Q: What does r2SCAN give for ZrWMoO₈ (R3)?
A: The cell volume per atom is 15.0 Å3/atom.

Task: estimate the HSE06 result for SrBe₂PAs (I4mm).
Answer: cell volume per atom 17.5 Å3/atom

Task: estimate the r2SCAN result for Ni₃SnGe (R-3m).
Answer: cell volume per atom 14.1 Å3/atom

Task: estimate the LDA result for BaMgSi (Pnma).
Answer: cell volume per atom 25.9 Å3/atom
Experiment gives BaMgSi (P4/nmm) a volume of 27.88 Å³/atom (diffraction).

Q: What does r²SCAN+U give for K₃Ag₂CoF₉ (P-1)?
A: The cell volume per atom is 15.3 Å3/atom.

Q: What does BEEF-vdW give for Ac2Lu2Te5S (Cm) (-2.4% biaxial strain in the (010) plane)?
A: The cell volume per atom is 32.6 Å3/atom.

Q: What does HSE06 give for InAg (P6₃/mmc)?
A: The cell volume per atom is 23.2 Å3/atom.

Task: estimate the HISS result for GaBNSb (Cm).
Answer: cell volume per atom 14.6 Å3/atom

Task: estimate the r2SCAN result for BaCa2P2 (P-3m1).
Answer: cell volume per atom 30.9 Å3/atom

Task: estimate the MACE-MPA-0 (machine-learned potential) result for Nb₄Al₂BC (P312).
Answer: cell volume per atom 15.1 Å3/atom

Q: What does HSE06 give for Li2HgSiS2Se2 (C2)?
A: The cell volume per atom is 22.6 Å3/atom.

Q: What does r2SCAN give for Cu₅AlO₄ (Pnna)?
A: The cell volume per atom is 11.6 Å3/atom.

Task: estimate the r²SCAN+rVV10 result for Cu₂VSe₄ (P-42m).
Answer: cell volume per atom 23.0 Å3/atom

Task: estimate the LDA result for CrFeCoSi (F-43m).
Answer: cell volume per atom 10.4 Å3/atom

Q: What does r²SCAN+rVV10 give for (SeCl₃)(AsF₆) (P2₁/c)?
A: The cell volume per atom is 18.1 Å3/atom.
When (SeCl3)(AsF6) (P21/c) is measured, the volume is 19.31 Å³/atom (diffraction).

Q: What does SOGGA give for CaAg₆Ge₂ (P4/mmm) (under biaxial strain of -1% in the (001) plane)?
A: The cell volume per atom is 18.1 Å3/atom.